formula, space group, system, method, remark, result, experiment
(110) B1 MnO surface, -, 4.7 Å thick film, DFT (PBE), not the ground state, mean distance to the nearest neighbour 2.124 Å; distance between the film's outermost nuclei 3.032 Å; shortest distance between two atoms 2.064 Å, -
Mo2STe3, Pmc21, "sheet, 2 layers", rev-vdW-DF2, -, mean distance to the nearest neighbour 2.570 Å; height between the outermost atoms 10.76 Å; mean spacing of the layers 6.989 Å, -
MnFe2CoNi2, P2/m, "(001) surface, 6.1 Å film", DFT (PBE), -, mean distance to the nearest neighbour 2.436 Å; distance between the film's outermost nuclei 4.075 Å; shortest distance between two atoms 2.411 Å, -
(10-10) trigonal Al6Cu2Ru surface, P-3m1, 3.5 Å thick film, DFT (PBE), -, mean distance to the nearest neighbour 2.437 Å; distance between the film's outermost nuclei 2.287 Å; shortest distance between two atoms 2.380 Å, -
Ti2CrN3, P-3m1, "(10-10) surface, 7.7 Å film", DFT (PBEsol), -, mean distance to the nearest neighbour 1.924 Å; distance between the film's outermost nuclei 6.675 Å; shortest distance between two atoms 1.766 Å, -
CdPdF6, R-3, -, DFT (PBEsol), doubtful, mean distance to the nearest neighbour 1.963 Å; lattice constant c 14.41 Å; mean distance from the Pd site to its 6 nearest neighbours 1.925 Å, c = 14.39 Å
CuAu-ordered InGaP2, P-4m2, "+3% biaxial strain in the (001) plane, other dimensions held", DFT (PBEsol), -, mean distance to the nearest neighbour 2.466 Å; shortest distance from Ga to its first shell of neighbours 2.433 Å; longest distance from Ga to its first shell of neighbours 2.433 Å, -
cubic CdLiN, F-43m, using the LiZnN cell parameters, DFT (PBEsol), -, mean distance to the nearest neighbour 2.104 Å; mean distance from the Cd site to its 4 nearest neighbours 2.104 Å, -